Computed values

Task: estimate the harmonic phonons in HSE06 (as a correction to r²SCAN's, with PBEsol+U's Born charges) result for orthorhombic Tm2EuO4 in Pnma.
Answer: HSE06 vibrational entropy S_vib at 298 K 174.3 J/(mol K), lattice heat capacity at 298 K from HSE06 harmonic phonons 146.3 J/(mol K), upper-to-lower edge frequency ratio of the lowest phonon band gap (HSE06, 1 if no gap) 1.09, maximum HSE06 phonon frequency at Γ (no NAC) 618 1/cm, largest imaginary phonon frequency (HSE06, given as negative, 0 if none) 0 1/cm and lowest HSE06 optical phonon frequency at Γ (negative if imaginary) 52 1/cm

Task: estimate the harmonic phonons in HSE06 (as a correction to r²SCAN's) result for calcite-type gallium borate (GaBO3).
Answer: HSE06 vibrational entropy S_vib at 298 K 61.5 J/(mol K), lattice heat capacity at 298 K from HSE06 harmonic phonons 75.0 J/(mol K), upper-to-lower edge frequency ratio of the lowest phonon band gap (HSE06, 1 if no gap) 1.21, maximum HSE06 phonon frequency at Γ (no NAC) 1271 1/cm, largest imaginary phonon frequency (HSE06, given as negative, 0 if none) 0 1/cm and lowest HSE06 optical phonon frequency at Γ (negative if imaginary) 220 1/cm

Q: What does harmonic phonons in HSE06 (as a correction to r²SCAN's) give for trigonal Ag2CaS2 in P-3m1?
A: The HSE06 vibrational entropy S_vib at 298 K is 194.5 J/(mol K), the lattice heat capacity at 298 K from HSE06 harmonic phonons is 118.5 J/(mol K), the upper-to-lower edge frequency ratio of the lowest phonon band gap (HSE06, 1 if no gap) is 1, the maximum HSE06 phonon frequency at Γ (no NAC) is 254 1/cm, the largest imaginary phonon frequency (HSE06, given as negative, 0 if none) is 0 1/cm and the lowest HSE06 optical phonon frequency at Γ (negative if imaginary) is 76 1/cm.

Q: What does harmonic phonons in HSE06 (as a correction to r²SCAN's) give for stishovite (silica) (SiO2) in P42/mnm?
A: The HSE06 vibrational entropy S_vib at 298 K is 23.7 J/(mol K), the lattice heat capacity at 298 K from HSE06 harmonic phonons is 40.5 J/(mol K), the upper-to-lower edge frequency ratio of the lowest phonon band gap (HSE06, 1 if no gap) is 1, the maximum HSE06 phonon frequency at Γ (no NAC) is 965 1/cm, the largest imaginary phonon frequency (HSE06, given as negative, 0 if none) is 0 1/cm and the lowest HSE06 optical phonon frequency at Γ (negative if imaginary) is 233 1/cm.
Measurements on it find a standard entropy of 24 J/(mol K) (polycrystal, 298.15 K, thermal relaxation calorimetry), a heat capacity of 42.3 J/(mol K) (stishovite) and a highest zone-centre phonon of 967 cm⁻¹ (rutile (stishovite), Raman scattering).

Q: What does harmonic phonons in HSE06 (as a correction to r²SCAN's) give for Ag3AsS4 in Pmn21?
A: The HSE06 vibrational entropy S_vib at 298 K is 308.8 J/(mol K), the lattice heat capacity at 298 K from HSE06 harmonic phonons is 184.0 J/(mol K), the upper-to-lower edge frequency ratio of the lowest phonon band gap (HSE06, 1 if no gap) is 1.12, the maximum HSE06 phonon frequency at Γ (no NAC) is 407 1/cm, the largest imaginary phonon frequency (HSE06, given as negative, 0 if none) is 0 1/cm and the lowest HSE06 optical phonon frequency at Γ (negative if imaginary) is 30 1/cm.

Q: What does harmonic phonons in HSE06 (as a correction to r²SCAN's, with PBEsol+U's Born charges) give for double perovskite barium manganese tungstate (Ba2MnWO6)?
A: The HSE06 vibrational entropy S_vib at 298 K is 252 J/(mol K), the lattice heat capacity at 298 K from HSE06 harmonic phonons is 204 J/(mol K), the upper-to-lower edge frequency ratio of the lowest phonon band gap (HSE06, 1 if no gap) is 1.05, the maximum HSE06 phonon frequency at Γ (no NAC) is 836 1/cm, the largest imaginary phonon frequency (HSE06, given as negative, 0 if none) is 0 1/cm and the lowest HSE06 optical phonon frequency at Γ (negative if imaginary) is 84 1/cm.
Experiment gives it a highest zone-centre phonon of 810 cm⁻¹ (powder, Raman).

Q: What does harmonic phonons in HSE06 (as a correction to r²SCAN's) give for orthorhombic Lu2CaO4 in Pnma?
A: The HSE06 vibrational entropy S_vib at 298 K is 163.1 J/(mol K), the lattice heat capacity at 298 K from HSE06 harmonic phonons is 144.2 J/(mol K), the upper-to-lower edge frequency ratio of the lowest phonon band gap (HSE06, 1 if no gap) is 1.1, the maximum HSE06 phonon frequency at Γ (no NAC) is 667 1/cm, the largest imaginary phonon frequency (HSE06, given as negative, 0 if none) is 0 1/cm and the lowest HSE06 optical phonon frequency at Γ (negative if imaginary) is 33 1/cm.

Q: What does harmonic phonons in HSE06 (as a correction to r²SCAN's, with PBEsol+U's Born charges) give for triclinic nickel metavanadate (NiV2O6)?
A: The HSE06 vibrational entropy S_vib at 298 K is 153.0 J/(mol K), the lattice heat capacity at 298 K from HSE06 harmonic phonons is 160.2 J/(mol K), the upper-to-lower edge frequency ratio of the lowest phonon band gap (HSE06, 1 if no gap) is 1.02, the maximum HSE06 phonon frequency at Γ (no NAC) is 1063 1/cm, the largest imaginary phonon frequency (HSE06, given as negative, 0 if none) is 0 1/cm and the lowest HSE06 optical phonon frequency at Γ (negative if imaginary) is 102 1/cm.

Q: What does harmonic phonons in HSE06 (with PBEsol+U's Born charges) give for Magnéli phase tetravanadium heptoxide (V4O7)?
A: The HSE06 vibrational entropy S_vib at 298 K is 163 J/(mol K), the lattice heat capacity at 298 K from HSE06 harmonic phonons is 199 J/(mol K), the upper-to-lower edge frequency ratio of the lowest phonon band gap (HSE06, 1 if no gap) is 1.01, the maximum HSE06 phonon frequency at Γ (no NAC) is 828 1/cm, the largest imaginary phonon frequency (HSE06, given as negative, 0 if none) is 0 1/cm and the lowest HSE06 optical phonon frequency at Γ (negative if imaginary) is 167 1/cm.
When V4O7 (P-1) is measured, the standard entropy is 218 J/(mol K) (298 K).

Q: What does harmonic phonons in HSE06 (as a correction to r²SCAN's, with PBEsol+U's Born charges) give for trigonal Ru2SrO6 in P-31m?
A: The HSE06 vibrational entropy S_vib at 298 K is 173.7 J/(mol K), the lattice heat capacity at 298 K from HSE06 harmonic phonons is 168.3 J/(mol K), the upper-to-lower edge frequency ratio of the lowest phonon band gap (HSE06, 1 if no gap) is 1.06, the maximum HSE06 phonon frequency at Γ (no NAC) is 693 1/cm, the largest imaginary phonon frequency (HSE06, given as negative, 0 if none) is 0 1/cm and the lowest HSE06 optical phonon frequency at Γ (negative if imaginary) is 122 1/cm.
Measurements on Ru2SrO6 (P-31m) find a highest zone-centre phonon of 632.5 cm⁻¹ (layered hexagonal, Ru honeycomb, powder, 300 K, polarized Raman).

Q: What does harmonic phonons in HSE06 (as a correction to r²SCAN's) give for tetragonal AgSrTeF in P4/nmm?
A: The HSE06 vibrational entropy S_vib at 298 K is 167.6 J/(mol K), the lattice heat capacity at 298 K from HSE06 harmonic phonons is 96.0 J/(mol K), the upper-to-lower edge frequency ratio of the lowest phonon band gap (HSE06, 1 if no gap) is 1.09, the maximum HSE06 phonon frequency at Γ (no NAC) is 254 1/cm, the largest imaginary phonon frequency (HSE06, given as negative, 0 if none) is 0 1/cm and the lowest HSE06 optical phonon frequency at Γ (negative if imaginary) is 54 1/cm.

Task: estimate the HSE06, harmonic result for Ba4SrFeOs2O12 in C2/m.
Answer: HSE06 vibrational entropy S_vib at 298 K 534 J/(mol K), upper-to-lower edge frequency ratio of the lowest phonon band gap (HSE06, 1 if no gap) 1.06, maximum HSE06 phonon frequency at Γ (no NAC) 828 1/cm, largest imaginary phonon frequency (HSE06, given as negative, 0 if none) 0 1/cm, lowest HSE06 optical phonon frequency at Γ (negative if imaginary) 45 1/cm and ⟨ωph⟩ (HSE06) 292 1/cm

Q: What does harmonic phonons in HSE06 (as a correction to r²SCAN's) give for wurtzite-stannite copper zinc germanium sulfide (Cu2ZnGeS4)?
A: The HSE06 vibrational entropy S_vib at 298 K is 240.0 J/(mol K), the lattice heat capacity at 298 K from HSE06 harmonic phonons is 180.0 J/(mol K), the upper-to-lower edge frequency ratio of the lowest phonon band gap (HSE06, 1 if no gap) is 1.29, the maximum HSE06 phonon frequency at Γ (no NAC) is 400 1/cm, the largest imaginary phonon frequency (HSE06, given as negative, 0 if none) is 0 1/cm and the lowest HSE06 optical phonon frequency at Γ (negative if imaginary) is 63 1/cm.

Q: What does harmonic phonons in HSE06 (with PBEsol+U's Born charges) give for monoclinic V3Ca2O8 in C2/m?
A: The HSE06 vibrational entropy S_vib at 298 K is 222 J/(mol K), the lattice heat capacity at 298 K from HSE06 harmonic phonons is 242 J/(mol K), the upper-to-lower edge frequency ratio of the lowest phonon band gap (HSE06, 1 if no gap) is 1, the maximum HSE06 phonon frequency at Γ (no NAC) is 743 1/cm, the largest imaginary phonon frequency (HSE06, given as negative, 0 if none) is 0 1/cm and the lowest HSE06 optical phonon frequency at Γ (negative if imaginary) is 146 1/cm.

Q: What does harmonic phonons in HSE06 (as a correction to r²SCAN's) give for orthorhombic samarium aluminate (SmAlO3)?
A: The HSE06 vibrational entropy S_vib at 298 K is 84.5 J/(mol K), the lattice heat capacity at 298 K from HSE06 harmonic phonons is 91.0 J/(mol K), the upper-to-lower edge frequency ratio of the lowest phonon band gap (HSE06, 1 if no gap) is 1.1, the maximum HSE06 phonon frequency at Γ (no NAC) is 759 1/cm, the largest imaginary phonon frequency (HSE06, given as negative, 0 if none) is 0 1/cm and the lowest HSE06 optical phonon frequency at Γ (negative if imaginary) is 90 1/cm.

Task: estimate the harmonic phonons in HSE06 (as a correction to r²SCAN's) result for ilmenite-type zinc metatitanate (ZnTiO3) in R-3.
Answer: HSE06 vibrational entropy S_vib at 298 K 91.5 J/(mol K), lattice heat capacity at 298 K from HSE06 harmonic phonons 95.0 J/(mol K), upper-to-lower edge frequency ratio of the lowest phonon band gap (HSE06, 1 if no gap) 1, maximum HSE06 phonon frequency at Γ (no NAC) 719 1/cm, largest imaginary phonon frequency (HSE06, given as negative, 0 if none) 0 1/cm and lowest HSE06 optical phonon frequency at Γ (negative if imaginary) 134 1/cm
When it is measured, the standard entropy is 95 J/(mol K) (298 K).

Task: estimate the harmonic phonons in HSE06 (as a correction to r²SCAN's) result for dolomite-type barium titanium borate (BaTi(BO3)2).
Answer: HSE06 vibrational entropy S_vib at 298 K 177 J/(mol K), lattice heat capacity at 298 K from HSE06 harmonic phonons 160 J/(mol K), upper-to-lower edge frequency ratio of the lowest phonon band gap (HSE06, 1 if no gap) 1.17, maximum HSE06 phonon frequency at Γ (no NAC) 1251 1/cm, largest imaginary phonon frequency (HSE06, given as negative, 0 if none) 0 1/cm and lowest HSE06 optical phonon frequency at Γ (negative if imaginary) 90 1/cm

Task: estimate the harmonic phonons in HSE06 (as a correction to r²SCAN's) result for rhombohedral VCu3Te3Se in R3m.
Answer: HSE06 vibrational entropy S_vib at 298 K 304.0 J/(mol K), lattice heat capacity at 298 K from HSE06 harmonic phonons 188.8 J/(mol K), upper-to-lower edge frequency ratio of the lowest phonon band gap (HSE06, 1 if no gap) 1.05, maximum HSE06 phonon frequency at Γ (no NAC) 342 1/cm, largest imaginary phonon frequency (HSE06, given as negative, 0 if none) 0 1/cm and lowest HSE06 optical phonon frequency at Γ (negative if imaginary) 58 1/cm

Q: What does harmonic phonons in HSE06 (as a correction to r²SCAN's) give for monoclinic VBO4 in P2/c?
A: The HSE06 vibrational entropy S_vib at 298 K is 87.6 J/(mol K), the lattice heat capacity at 298 K from HSE06 harmonic phonons is 90.0 J/(mol K), the upper-to-lower edge frequency ratio of the lowest phonon band gap (HSE06, 1 if no gap) is 1.36, the maximum HSE06 phonon frequency at Γ (no NAC) is 1168 1/cm, the largest imaginary phonon frequency (HSE06, given as negative, 0 if none) is 0 1/cm and the lowest HSE06 optical phonon frequency at Γ (negative if imaginary) is 44 1/cm.

Task: estimate the harmonic phonons in HSE06 (as a correction to r²SCAN's) result for orthorhombic Ti2Ba3O7 in Fmm2.
Answer: HSE06 vibrational entropy S_vib at 298 K 277 J/(mol K), lattice heat capacity at 298 K from HSE06 harmonic phonons 246 J/(mol K), upper-to-lower edge frequency ratio of the lowest phonon band gap (HSE06, 1 if no gap) 1.05, maximum HSE06 phonon frequency at Γ (no NAC) 631 1/cm, largest imaginary phonon frequency (HSE06, given as negative, 0 if none) 0 1/cm and lowest HSE06 optical phonon frequency at Γ (negative if imaginary) 79 1/cm

Task: estimate the harmonic phonons in HSE06 (with PBEsol+U's Born charges) result for α-copper(II) orthovanadate (Cu3V2O8).
Answer: HSE06 vibrational entropy S_vib at 298 K 259 J/(mol K), lattice heat capacity at 298 K from HSE06 harmonic phonons 238 J/(mol K), upper-to-lower edge frequency ratio of the lowest phonon band gap (HSE06, 1 if no gap) 1.01, maximum HSE06 phonon frequency at Γ (no NAC) 941 1/cm, largest imaginary phonon frequency (HSE06, given as negative, 0 if none) 0 1/cm and lowest HSE06 optical phonon frequency at Γ (negative if imaginary) 84 1/cm

Q: What does harmonic phonons in HSE06 (as a correction to r²SCAN's) give for monoclinic Mo4Lu2O15 in P21/c?
A: The HSE06 vibrational entropy S_vib at 298 K is 466 J/(mol K), the lattice heat capacity at 298 K from HSE06 harmonic phonons is 386 J/(mol K), the upper-to-lower edge frequency ratio of the lowest phonon band gap (HSE06, 1 if no gap) is 1.75, the maximum HSE06 phonon frequency at Γ (no NAC) is 1015 1/cm, the largest imaginary phonon frequency (HSE06, given as negative, 0 if none) is 0 1/cm and the lowest HSE06 optical phonon frequency at Γ (negative if imaginary) is 58 1/cm.

Task: estimate the harmonic phonons in HSE06 (as a correction to r²SCAN's, with PBEsol+U's Born charges) result for orthorhombic FeNd3O6 in Cmc21.
Answer: HSE06 vibrational entropy S_vib at 298 K 222 J/(mol K), lattice heat capacity at 298 K from HSE06 harmonic phonons 203 J/(mol K), upper-to-lower edge frequency ratio of the lowest phonon band gap (HSE06, 1 if no gap) 1.04, maximum HSE06 phonon frequency at Γ (no NAC) 662 1/cm, largest imaginary phonon frequency (HSE06, given as negative, 0 if none) 0 1/cm and lowest HSE06 optical phonon frequency at Γ (negative if imaginary) 73 1/cm

Q: What does harmonic phonons in HSE06 (as a correction to r²SCAN's) give for monoclinic Al2Si2O7 in C2/c?
A: The HSE06 vibrational entropy S_vib at 298 K is 132 J/(mol K), the lattice heat capacity at 298 K from HSE06 harmonic phonons is 165 J/(mol K), the upper-to-lower edge frequency ratio of the lowest phonon band gap (HSE06, 1 if no gap) is 1.05, the maximum HSE06 phonon frequency at Γ (no NAC) is 1135 1/cm, the largest imaginary phonon frequency (HSE06, given as negative, 0 if none) is 0 1/cm and the lowest HSE06 optical phonon frequency at Γ (negative if imaginary) is 131 1/cm.
In experiments on Al2Si2O7 (metakaolinite), the standard entropy is 32.8 cal/(mol K) (298 K).

Q: What does harmonic phonons in HSE06 (as a correction to r²SCAN's) give for Mg4Nb2O9 in P-3c1?
A: The HSE06 vibrational entropy S_vib at 298 K is 238 J/(mol K), the lattice heat capacity at 298 K from HSE06 harmonic phonons is 276 J/(mol K), the upper-to-lower edge frequency ratio of the lowest phonon band gap (HSE06, 1 if no gap) is 1, the maximum HSE06 phonon frequency at Γ (no NAC) is 825 1/cm, the largest imaginary phonon frequency (HSE06, given as negative, 0 if none) is 0 1/cm and the lowest HSE06 optical phonon frequency at Γ (negative if imaginary) is 89 1/cm.

Q: What does harmonic phonons in HSE06 (as a correction to r²SCAN's) give for wurtz-stannite CdLi2GeO4?
A: The HSE06 vibrational entropy S_vib at 298 K is 146.4 J/(mol K), the lattice heat capacity at 298 K from HSE06 harmonic phonons is 147.2 J/(mol K), the upper-to-lower edge frequency ratio of the lowest phonon band gap (HSE06, 1 if no gap) is 1.09, the maximum HSE06 phonon frequency at Γ (no NAC) is 781 1/cm, the largest imaginary phonon frequency (HSE06, given as negative, 0 if none) is 0 1/cm and the lowest HSE06 optical phonon frequency at Γ (negative if imaginary) is 75 1/cm.

Task: estimate the harmonic phonons in HSE06 (as a correction to r²SCAN's) result for rhombohedral Ag3LaS3 in R-3.
Answer: HSE06 vibrational entropy S_vib at 298 K 291.2 J/(mol K), lattice heat capacity at 298 K from HSE06 harmonic phonons 166.6 J/(mol K), upper-to-lower edge frequency ratio of the lowest phonon band gap (HSE06, 1 if no gap) 1.2, maximum HSE06 phonon frequency at Γ (no NAC) 291 1/cm, largest imaginary phonon frequency (HSE06, given as negative, 0 if none) 0 1/cm and lowest HSE06 optical phonon frequency at Γ (negative if imaginary) 41 1/cm

Task: estimate the harmonic phonons in HSE06 (as a correction to r²SCAN's) result for Sr6CaSn(BO3)6 in R-3.
Answer: HSE06 vibrational entropy S_vib at 298 K 621 J/(mol K), lattice heat capacity at 298 K from HSE06 harmonic phonons 544 J/(mol K), upper-to-lower edge frequency ratio of the lowest phonon band gap (HSE06, 1 if no gap) 1.02, maximum HSE06 phonon frequency at Γ (no NAC) 1370 1/cm, largest imaginary phonon frequency (HSE06, given as negative, 0 if none) 0 1/cm and lowest HSE06 optical phonon frequency at Γ (negative if imaginary) 80 1/cm

Q: What does harmonic phonons in HSE06 (with PBEsol+U's Born charges) give for orthorhombic V2Ca3O7 in Cmc21?
A: The HSE06 vibrational entropy S_vib at 298 K is 228 J/(mol K), the lattice heat capacity at 298 K from HSE06 harmonic phonons is 234 J/(mol K), the upper-to-lower edge frequency ratio of the lowest phonon band gap (HSE06, 1 if no gap) is 1, the maximum HSE06 phonon frequency at Γ (no NAC) is 820 1/cm, the largest imaginary phonon frequency (HSE06, given as negative, 0 if none) is 0 1/cm and the lowest HSE06 optical phonon frequency at Γ (negative if imaginary) is 95 1/cm.

Q: What does harmonic phonons in HSE06 (as a correction to r²SCAN's) give for rhombohedral Sr6YAlB6O18 in R-3?
A: The HSE06 vibrational entropy S_vib at 298 K is 586 J/(mol K), the lattice heat capacity at 298 K from HSE06 harmonic phonons is 534 J/(mol K), the upper-to-lower edge frequency ratio of the lowest phonon band gap (HSE06, 1 if no gap) is 1.24, the maximum HSE06 phonon frequency at Γ (no NAC) is 1357 1/cm, the largest imaginary phonon frequency (HSE06, given as negative, 0 if none) is 0 1/cm and the lowest HSE06 optical phonon frequency at Γ (negative if imaginary) is 85 1/cm.

Q: What does harmonic phonons in HSE06 (as a correction to r²SCAN's) give for monoclinic aluminum arsenate (AlAsO4) in P2/c?
A: The HSE06 vibrational entropy S_vib at 298 K is 66.0 J/(mol K), the lattice heat capacity at 298 K from HSE06 harmonic phonons is 94.2 J/(mol K), the upper-to-lower edge frequency ratio of the lowest phonon band gap (HSE06, 1 if no gap) is 1, the maximum HSE06 phonon frequency at Γ (no NAC) is 860 1/cm, the largest imaginary phonon frequency (HSE06, given as negative, 0 if none) is 0 1/cm and the lowest HSE06 optical phonon frequency at Γ (negative if imaginary) is 236 1/cm.

Task: estimate the harmonic phonons in HSE06 (with PBEsol+U's Born charges) result for monoclinic VCrLaCaO6 in Pc.
Answer: HSE06 vibrational entropy S_vib at 298 K 189 J/(mol K), lattice heat capacity at 298 K from HSE06 harmonic phonons 193 J/(mol K), upper-to-lower edge frequency ratio of the lowest phonon band gap (HSE06, 1 if no gap) 1.06, maximum HSE06 phonon frequency at Γ (no NAC) 789 1/cm, largest imaginary phonon frequency (HSE06, given as negative, 0 if none) 0 1/cm and lowest HSE06 optical phonon frequency at Γ (negative if imaginary) 93 1/cm